Calculated properties

We ran r2SCAN+D4 on Sc2Br3Cl3 (P31m) and found that its E_form is -2.23 eV/atom.

When GdPd2PtB (P4mm) is calculated with r2SCAN, the volumetric mass density is 12.02 g/cm^3, the E_coh per atom is 5.63 eV/atom and the N(E_F) is 0.16 per eV per atom.

We ran GW (G0W0@PBEsol) on half-Heusler lithium zinc nitride (under 10 GPa) and found that its calculated energy gap is 1.98 eV. When LiZnN (F-43m) at ambient pressure is measured, the band gap is 1.91 eV (at an unstated temperature).

When SrMg2Sb2 (P-3m1) is calculated with PBEsol, the volumetric mass density is 4.246 g/cm^3, the average nearest-neighbor distance is 2.962 Å, the lattice parameter a is 4.701 Å, the length of lattice vector c is 7.759 Å and the mean Sb-site bond distance (CN = 4) is 2.874 Å. In the lab, it shows a density of 4.2 g/cm³ (Al2CaSi2 type, X-ray density) and a = 4.701, c = 7.822 Å (polycrystal, powder X-ray diffraction).

We ran r2SCAN on HeK4ZnAs2 (R-3m) and found that its volumetric mass density is 2.43 g/cm^3, its energy relative to the most stable decomposition products is 11 meV per atom and its E_coh per atom is 1.83 eV/atom.

When OsTa4VO3 (Amm2) is calculated with PBE, the volumetric mass density is 13.78 g/cm^3, the energy relative to the most stable decomposition products is 123 meV per atom, the E_coh per atom is 7.55 eV/atom and the N(E_F) is 0.52 per eV per atom.

We ran GW (G0W0@PBE) on MgScGaSnN4 (Pm) (under biaxial strain of +3.6% in the (100) plane) and found that its calculated energy gap is 1.74 eV.

When LiAuSn (P63/mmc) is calculated with anisotropic Eliashberg theory in PBEsol, the superconducting transition temperature from anisotropic Eliashberg theory is 1.2 K.

When YU2S2 (R-3m) is calculated with r2SCAN, the B_0 is 131 GPa.

When In2Sn2O7 (Fd-3m) is calculated with r2SCAN, the calculated lowest direct band-gap energy E_dir is 1.084 eV.

We ran r2SCAN+rVV10 on magnesiocoulsonite (MgV2O4) and found that its maximum local magnetic moment is 1.44 μ_B and its saturation magnetization is 0.00 T. As measured, it has an ordered moment of 0.47 μB (for V, the component along c, at a low temperature, by neutron diffraction, on a single crystal).

We ran PBE on Mn2PtBe3 (P63/mmc) and found that its volumetric mass density is 8.31 g/cm^3, its energy relative to the most stable decomposition products is 43 meV per atom, its E_coh per atom is 4.42 eV/atom and its N(E_F) is 0.11 per eV per atom.